formula  space group  system  theory  remark  result  expt.
K₂HfOsO₆  Fm-3m  -  DFT-HSE06  -  computed least direct gap 0.97 eV  -
CaAlSn₂  I4/mmm  -  DFT-r2SCAN  -  energy of formation -0.31 eV per atom  -
FeSi₂  C2/m  -  DFT-r2SCAN  -  net moment 0.03 μB per atom  -
SrCdGe  Pnma  electrons  r2SCAN + SOC  The undoped crystal's own electrons and holes change the coefficient by 10 μV/K or more up to 10²⁰ per cm³ at 300 K, up to 10²⁰ at 600 K and up to 10²¹ at 900 K, and the second set's often at heavier doping and lower temperature too. Those values hang on the overlap, and on giving electrons and holes the same relaxation time. r2SCAN can close a real gap. HSE06 gives these bands no gap  Seebeck coefficient at 300 K (doping 1e+18 per cm³) -24 μV/K; Seebeck coefficient at 300 K (doping 1e+19 per cm³) -25 μV/K; Seebeck coefficient at 300 K (doping 1e+20 per cm³) -35 μV/K; Seebeck coefficient at 300 K (doping 1e+21 per cm³) -41 μV/K  -
glassy Nb₂₈.₅₇O₇₁.₄₃ (at.%)  -  carbon dopant on an oxygen site (C_O), mean over sites  DFT-HSE06  this method missed its lab check; a learned potential made the glass; only 1 of 6 sites gave a value  vertical level above valence band (charge -1 to 0) 2.66 eV; vertical level below conduction band (charge -1 to 0) 1.78 eV  -
Na₃GaH₆  Cmc2₁  -  DFT-r2SCAN  -  electron density of states mass 1.2 m_e; effective density of conduction states at 300 K 3.4e+19 per cm³; distance to the next conduction band 0.34 eV; hole mass 2.3 m_e; hole density of states mass 5.5 m_e; effective density of valence states at 300 K 3.2e+20 per cm³  -
TaNbPt₂  C2/m  +0.8% biaxial strain in the (001) plane  DFT-r2SCAN  -  lowest optical phonon at the zone centre (negative if imaginary) 63.83 cm⁻¹  -
SrGaSbO  P6₃mc  at 300 K  DFT-r2SCAN  -  lattice thermal conductivity 6.8 W/(m K); isotopically pure lattice thermal conductivity 6.8 W/(m K); lattice thermal conductivity in 100 nm grains 4.3 W/(m K); lattice thermal diffusivity 4.3 mm²/s; isochoric heat capacity 1.59 MJ/(m³ K); heat capacity weighted anharmonic linewidth percent of frequency 1.4  -
orthorhombic SiAs₂  -  germanium dopant on an arsenic site (Ge_As), site 4h at 0.1 0.61 0.5  DFT-HSE06  further charges may be stable  transition level above valence band (0/-1) 0.54 eV; transition level below conduction band (0/-1) 0.96 eV  -
AlB2-type MgB₂  P6/mmm  -  DFT-r2SCAN  In frozen waves, with the same functional and other k-points, the mode nearest to the one at 526 cm⁻¹ lies at 547, so that frequency is doubtful  highest mode slope 3.0 cm-1/GPa; highest mode Gruneisen parameter 0.64; least Gruneisen parameter of modes from 50 cm-1 0.64; bulk modulus 149 GPa  bulk modulus 155 GPa (hexagonal MgB2 (AlB2 type), powder, 300 K, synchrotron x-ray diffraction in diamond anvil cell)
AuVTe₄  P2₁/c  -  r2SCAN+rVV10  -  field gradient Vzz (V) -1.30 ×10²¹ V/m²; field gradient's asymmetry (V) 0.40; quadrupole coupling size (V) 1.64 MHz; highest NQR line (V) 0.345 MHz  -
Bi₀.₅Sc₀.₅FeO₃  R3c  statistically disordered mixed crystal  r2SCAN+U  -  mixing energy 43.0 meV/atom; interaction parameter 0.860 eV per shared site; net spin moment 0.00 μB/atom; density 6.58 g/cm³; volume above Vegard's law -0.4 %  -